Simulation summary

Crystal	Space group	Case	Functional	Remark	Computed band gap E$_g$ [eV]	measured
Mg$_9$N$_2$O$_9$Sc$_2$	I4/mmm	-	GW (G0W0 from r²SCAN)	-	2.6	-
In2GaSe3	-	sheet, +1% uniaxial strain along a shortest lattice vector, other dimensions held	HSE06@PBE	-	2.3	-
CaN$_4$Sr$_3$Zn$_2$	Amm2	-	optB88-vdW	-	0.9	-
CoNi5Rh	Cm	-	r2SCAN	-	0.0	-
BiCl3	R32	-	r²SCAN+D4	-	2.7	-
Al$_2$BaSe$_4$	I422	-	HSEsol	-	4.1	-
KMo3Se3	P63/m	-	HSE06	-	0.0	-
Cu2Sb-type MnAlGe	P4/nmm	(100) surface, 3.8 Å film	optB86b-vdW	-	0.0	bulk MnAlGe (P4/nmm): band gap 0 eV (metallic, no gap)
CaLi$_3$N$_3$V	R$\bar{3}$	-	HSE06	-	3.6	-
Ge$_3$Si	P$\bar{4}$m2	-3% biaxial strain parallel to (001)	PBEsol	doubtful: the gap is so narrow that the bands may be crossed or inverted	0.0	-
MgPbSe2	P4/mmm	-	LDA	-	0.0	-
B3 OZn	-	-	HSE06	-	2.4	band gap 3.27 eV (zinc blende)
rock-salt INa	-	-	HSE06@PBE	-	4.6	band gap 5.89 eV
OSeSi	Cmc2$_1$	-	HSE06	-	4.1	-
AlBP$_2$	P3m1	-	HSE06@PBE	-	1.1	-
F$_2$HLi	R$\bar{3}$m	-	HSE06	-	10.4	-
Hf$_2$NbO$_8$Zr	P$\bar{4}$m2	ε_[110] = +0.75%, uniaxial	r2SCAN	-	0.0	-
MnGa2S4	I-4	spins alternating (001) planes	PBEsol	-	1.2	MnGa2S4 (I-4): band gap 3.47 eV (single crystal, in the basal plane, spectroscopic ellipsometry)
Ba4Ti3GeO12	R3m	-	r2SCAN	-	2.8	-
N2S3O2	C2/c	-	r²SCAN+D4	-	1.7	-
Br$_4$CsTl	I4$_1$/a	-	HSE06	-	3.1	-
half-Heusler NiSbY	-	+1.2% biaxial strain parallel to (001)	HSEsol	-	0.4	-
PbReO4Cl	Pmn21	-	HSE06	-	4.4	-
BaLi$_2$SiTe$_4$	I$\bar{4}$2m	-	HSE06	-	1.4	-